- ordered Sn0.5Si0.5O2 in C2/m, No. 12: PBEsol (remark: doubtful) hole effective mass m_h* harmonically averaged over directions 3.345 m0
- Ga1 La1 Ni1 in Pnma, No. 62: r2SCAN calculated band gap 0.00 eV
- zincblende BAs, +1.2% (111) biaxial strain: GFN1-xTB (tight binding) electron effective mass m* 0.36 m0
- Cs3 F3 S10 W5 in P-1, No. 2: r2SCAN+rVV10 E_hull (compound itself excluded from the hull) 42 meV per atom
- C2 Mo1 Ta2 V1 in P3m1, No. 156: PBEsol near-Fermi-level density of states (DOS, window half-width ≈ 0.2 eV) 0.411 states/eV per atom, arithmetic mean of the Voigt and Reuss shear moduli 133.5 GPa, polycrystalline Young's modulus (Hill) 342.5 GPa, C11 484.1 GPa, C12 163.2 GPa, C13 147.1 GPa
- Be1 F1 O3 P1 in C2/m, No. 12: r2SCAN+rVV10 layer exfoliation energy 14.0 meV/Å²
- Ba1 Hg1 S2 in Cmc2_1, No. 36: vdW-DF-cx atomic volume 26.8 Å3/atom [measured: Ba1 Hg1 S2 (Pmc21): volume 27.86 Å³/atom (296 K, diffraction)]
- Br3 Rb1 in P2/m, No. 10: r2SCAN r2SCAN-calculated ε_inf 7.01
- Hf2RuC in P63/mmc: AM05 near-Fermi-level density of states (DOS, window half-width ≈ 0.2 eV) 0.618 states/eV per atom
- MgPt2Al in Fm-3m: r2SCAN ρ_calc 12.37 g cm⁻³, E_hull (compound itself excluded from the hull) 54 meV per atom, E_coh 5.14 eV atom⁻¹, DOS at E_F 0.37 per eV per atom
- anti-CdI2-type Ag2F, uniaxial strain ε = -1% along [1-100]: r2SCAN softest optical mode frequency at q = 0 (negative if unstable) 77.71 cm⁻¹
- Cs2Pb2O3 in Pmmn: r2SCAN+rVV10 ρ_calc 6.59 g cm⁻³, E_hull (compound itself excluded from the hull) 5 meV per atom, E_coh 3.76 eV atom⁻¹